DFT results

formula, symmetry, case, method, volume per atom [Å³/atom], measured
PbZrSi2O8, #51, -, r²SCAN, 11.3, -
K6AsI3, P-31c, -, PBE, 56.1, -
VCl3, R-3c, -, r2SCAN+U+rVV10, 20.9, VCl3 (R-3): volume 22.62 Å³/atom (diffraction)
β-cristobalite SiO2, I-42d, -1.5% biaxial strain in the (001) plane, BKS (force field), 16.5, unstrained SiO2 (P3221): volume 13.03 Å³/atom (diffraction)
CsCl-type potassium chloride, -, -, PET-OMAD-S (machine-learned potential), 26.1, "KCl (Fm-3m): volume 31.08 Å³/atom (298 K, diffraction)"
Ba3Ti2SnO9, Pmm2, +1.5% uniaxial strain along [010], MACE-MPA-0 (machine-learned potential), 13.9, -
HfTiCN, #156, -, PET-OMat-S (machine-learned potential), 11.1, -
CSi3, P3m1, -, GFN1-xTB (tight binding), 16.3, -
LiSr2CuH6, #221, -, r2SCAN+rVV10, 10.6, -
ZrBe13, #226, -, r2SCAN+rVV10, 8.9, -
Zr5BSb3, P63/mcm, -, r²SCAN, 20.1, -
L10 titanium aluminide, -, "(1,1) superlattice", AM05, 15.8, -
Na2PtCl4, P4/m, -, r²SCAN, 24.5, -
tungsten, -, -3% biaxial strain parallel to (001), spline MEAM (force field), 15.6, unstrained W (Im-3m): volume 15.85 Å³/atom (diffraction)
B2PSb, #160, -, r2SCAN+D4, 14.7, -
Ba, Im-3m, -1.2% uniaxial strain along [111], PET-MAD-S 1.6 (machine-learned potential), 62.3, "unstrained Ba (Im-3m): volume 62.50 Å³/atom (5 K, diffraction)"
HfMnFe4, #216, -, r²SCAN, 13.4, -
tungsten oxydichloride, #12, -, r2SCAN+rVV10, 18.9, -
niobium pentabromide, #12, -, r²SCAN, 33.9, "NbBr5 (P-1): volume 30.28 Å³/atom (215 K, diffraction)"
NbVSi, #156, -, SCAN, 15.8, -
Ba3SrF8, #221, -, PET-OMAD-S (machine-learned potential), 18.5, -
Zr5Sn4, #193, -, r²SCAN, 22.3, -
Ti3AuO, #221, -, PBE, 14.1, -
NiBO3, #148, -, r2SCAN+U, 8.3, -